With r2SCAN+rVV10, we obtain for melt-quenched amorphous Si–B–O–N (20 at.% Si, 19.2 at.% B, 45 at.% O and 15.8 at.% N) (remark: a learned potential made the glass) a longitudinal speed of sound of 6.02 km/s and a transverse speed of sound of 3.45 km/s. Calculations on chalcopyrite As₂CdSn with r2SCAN yield a longitudinal speed of sound of 4.00 km/s, a transverse speed of sound of 2.15 km/s and a Debye temperature of 232 K. Measurements on As2CdSn (I-42d) find a transverse speed of sound of 2.06 km/s and a Debye temperature of 223 K (from elastic constants). With r2SCAN+rVV10, we obtain for melt-quenched amorphous Si–B–O–N (22 at.% Si, 15.9 at.% B, 51 at.% O and 11.2 at.% N) (remark: a learned potential made the glass) a longitudinal speed of sound of 5.99 km/s and a transverse speed of sound of 3.46 km/s. Calculations on melt-quenched amorphous B–Na–Si–Zn–O (24.4 at.% B, 7.6 at.% Na, 7.6 at.% Si, 2.5 at.% Zn and 58 at.% O) with r2SCAN+rVV10 (remark: a learned potential made the glass) yield a longitudinal speed of sound of 4.53 km/s and a transverse speed of sound of 2.55 km/s. Calculations on B1 CaO with PBE yield a longitudinal speed of sound of 7.86 km/s, a transverse speed of sound of 4.74 km/s and a Debye temperature of 646 K. Experimentally, it has a longitudinal speed of sound of 8.211 km/s (rock salt, 298 K, Hill average of single-crystal constants, pulse ultrasonics), a transverse speed of sound of 4.932 km/s (rock salt, 298 K, Hill average of single-crystal constants, ultrasonic pulse) and a Debye temperature of 671 K (300 K, from elastic constants). Calculations on B6P (space group R-3m) with PBEsol yield a longitudinal speed of sound of 13.2 km/s, a transverse speed of sound of 8.51 km/s and a Debye temperature of 1353 K. Experiment gives it a Debye temperature of 1160 K (boron carbide type, from elastic constants, sound velocities). With revPBE, we obtain for FeGa₃ (space group P4₂/mnm) a longitudinal speed of sound of 5.22 km/s, a transverse speed of sound of 3.09 km/s and a Debye temperature of 399 K. Measurements on it find a Debye temperature of 382 K (single crystal, calorimetric, T^3 term of heat capacity below 3 K). Calculations on antifluorite Mg₂Pb with OFR2 yield a longitudinal speed of sound of 3.90 km/s, a transverse speed of sound of 2.41 km/s and a Debye temperature of 267 K. Experimentally, it has a Debye temperature of 274 K. Calculations on orthorhombic FeSi₂ with vdW-DF-cx yield a longitudinal speed of sound of 8.53 km/s, a transverse speed of sound of 5.14 km/s and a Debye temperature of 733 K. Experiment gives it a Debye temperature of 630 K (0 K, calorimetric, heat capacity). With PBE, we obtain for B1 IRb a longitudinal speed of sound of 2.17 km/s, a transverse speed of sound of 1.20 km/s and a Debye temperature of 103 K. Experimentally, IRb (Fm-3m) has a longitudinal speed of sound of 2.24 km/s (298 K), a transverse speed of sound of 1.198 km/s (298 K) and a Debye temperature of 102 K (from elastic constants). With revPBE+D3, we obtain for Ir3Ge7-type Mo₃Sb₇ a longitudinal speed of sound of 4.83 km/s, a transverse speed of sound of 2.61 km/s and a Debye temperature of 313 K. Experimentally, it has a Debye temperature of 283 K (polycrystal, calorimetric, relaxation calorimetry).